Calculated properties

orthorhombic RaRhAl4 (Cmcm) | r2SCAN | cell volume per atom 22.4 A^3/atom
tetragonal iron digermanide (FeGe2) (I4/mcm) | rVV10 | cell volume per atom 14.9 A^3/atom
orthorhombic ScWMo2 (Imm2) | r2SCAN | cell volume per atom 16.7 A^3/atom
hexagonal dimolybdenum nitride (Mo2N) (P63/mmc) | PBEsol | cell volume per atom 11.8 A^3/atom [measured: Mo2N (I41/amd): volume 11.76 Å³/atom (diffraction)]
monoclinic C12H9I2N3Pb (Cc) | r2SCAN+rVV10 | cell volume per atom 13.1 A^3/atom
211 MAX phase Hf2AlC | PBEsol | cell volume per atom 16.3 A^3/atom
Ba2Au5Al (I4mm) | r2SCAN | cell volume per atom 26.9 A^3/atom
orthorhombic BiInSe (Pnma) | r2SCAN+rVV10 | cell volume per atom 30.7 A^3/atom
monoclinic FeSbTe (P21/c) | r2SCAN | cell volume per atom 21.4 A^3/atom
monoclinic Sr2Au4ZnAgAl4 (C2/m), at 1 GPa | r2SCAN+D4 | cell volume per atom 20.5 A^3/atom
monoclinic CsLiCdO2 (C2/m) | PBEsol | cell volume per atom 17.0 A^3/atom
C6H4AgNO2 (P21/c) | r2SCAN+rVV10 | cell volume per atom 9.8 A^3/atom [measured: volume 10.83 Å³/atom (298 K, diffraction)]
tetragonal Sn5Te4I (I4/m) | r2SCAN+rVV10 | cell volume per atom 32.7 A^3/atom
orthorhombic Na5InO4 (Pmmn) | MACE-MPA-0 (machine-learned potential) | cell volume per atom 16.0 A^3/atom
KAgZnCl5 (C2/c) | r2SCAN+rVV10 | cell volume per atom 25.8 A^3/atom
triclinic Ca5Sn3S11 (P-1) | r2SCAN+rVV10 | cell volume per atom 25.3 A^3/atom